Computed values

HSE06+D3 run on NbNi3 (Pmmn) finished: mean atomic volume = 11.4 Å³ per atom; vs expt.: volume = 12.44 Å³/atom (diffraction)
r2SCAN run on MnPdAuAl (F-43m) finished: R(450 nm) = 32 %, R(550 nm) = 50 %, R(633 nm) = 78 %, R(650 nm) = 80 %
r2SCAN run on FeCoSi (C2/m) finished: shear modulus G = 100 GPa
r2SCAN+rVV10 run on Cs2Rb11Ag2P5 (P63/mmc), neutral V_{Ag}, Ag-rich chemical potentials finished: defect formation enthalpy ΔHf = 1.21 eV
r2SCAN run on Cr2GaGe (P4/nmm) finished: magnetization M = 0.08 Bohr magnetons per atom
r2SCAN run on CaCuScSeS2 (Cmcm) finished: effective mass of electrons = 0.95 m0
r2SCAN+rVV10 run on SrSn4Se6 (P1) finished: shear modulus G = 12.6 GPa, E = 32.2 GPa, ν = 0.27, crystal density = 5.28 g/cm3, bulk modulus −V(∂P/∂V) = 22.1 GPa, AU = 2.4
r2SCAN run on SmFe4Al8 (I4/mmm) finished: samarium 5d density of states at the Fermi energy per eV per samarium atom = 0.57, iron 3d density of states at the Fermi energy per eV per iron atom = 0.98, aluminum 3p density of states at the Fermi energy per eV per aluminum atom = 0.19
r2SCAN run on Sc3PtZn (Cmcm) finished: Zn-site Vzz = -2.27 ×10²¹ V/m², Zn quadrupolar asymmetry parameter ηQ = 0.04, magnitude of e²qQ/h at the Zn site = 6.69 MHz, frequency of the uppermost Zn NQR line = 2.01 MHz
MACE-MPA-0 (machine-learned potential) run on YScOS2 (P4/nmm) finished: bulk modulus B = 84 GPa
r2SCAN run on Cu5Si (Cmmm) finished: bulk modulus B = 165 GPa
r2SCAN with HSE06 band edges run on MgCdO2 (Cm), O vacancy, site 2a at 0.31 0 0.46 (remark: further charges may be stable) finished: (0/2+) defect level above the top of the valence band = 1.25 eV, (0/2+) defect level below the bottom of the conduction band = 1.17 eV
r2SCAN+rVV10 run on Pt(NH3)4Cl2 (I4/mmm) finished: mean atomic volume = 11.1 Å³ per atom
r2SCAN+rVV10 run on Ba2Pd2Al (R-3m) finished: Pd–Al nearest-neighbor distance = 2.60 angstrom, Ba–Pd nearest-neighbor distance = 3.28 angstrom
r2SCAN run on BaPd4SbAs2 (P4/mmm) finished: CIE L* = 75, CIELAB a* = 6, b* (CIELAB color) = 16, chroma in the CIE L*a*b* colour space = 17
r2SCAN+rVV10 run on NaPaBrCl4 (C2/m) finished: Pa–Cl nearest-neighbor distance = 2.59 angstrom, Na–Cl nearest-neighbor distance = 2.70 angstrom, Pa–Br nearest-neighbor distance = 2.90 angstrom